Simulation summary

Q: What does r2SCAN meta-GGA give for Sc2Zr4C3S3 (space group C2/c)?
A: The ρλ along the worst axis is 163 ×10⁻¹⁶ Ω m².

Task: estimate the HSE06 hybrid DFT result for NiWAs2 (space group P6_3/mmc, No. 194).
Answer: calculated bandgap energy 0.0 eV

Q: What does r2SCAN meta-GGA give for Zr3Al3N (space group Fd-3m, No. 227)?
A: The electric field gradient V_zz at Zr is -9.86 ×10²¹ V/m², the (V_xx − V_yy)/V_zz at the Zr site is 0.15, the Zr NQCC (absolute value) is 41.9 MHz, the highest ν_NQR(Zr) is 12.5 MHz, the electric field gradient V_zz at N is -0.34 ×10²¹ V/m² and the (V_xx − V_yy)/V_zz at the N site is 0.00.

Q: What does r²SCAN+U give for FrPu2F8 (space group C2/m, No. 12)?
A: The J_s is 0.57 T.

Task: estimate the DFT (PBEsol) result for a (112)-oriented SrCu2Si2 surface (space group I4/mmm, No. 139).
Answer: specific surface energy 1.1 J/m^2

Task: estimate the r2SCAN meta-GGA result for GaTiSbO6 (space group P42nm) (at 300 K).
Answer: lattice thermal conductivity along the a axis 13 W/mK, κ_L along b 13 W/mK and LTC along the c-axis 14 W/mK

Q: What does r2SCAN meta-GGA give for orthorhombic inverse perovskite Ca3SiO (space group Pnma, No. 62)?
A: The calculated minimum direct band gap is 0.33 eV.
Measurements on it find a band gap of 0.87 eV (powder, diffuse reflectance).

Task: estimate the r²SCAN+rVV10 result for Ti2(CN2)N2 (space group P-3m1, No. 164).
Answer: cell volume per atom 13 Å³ per atom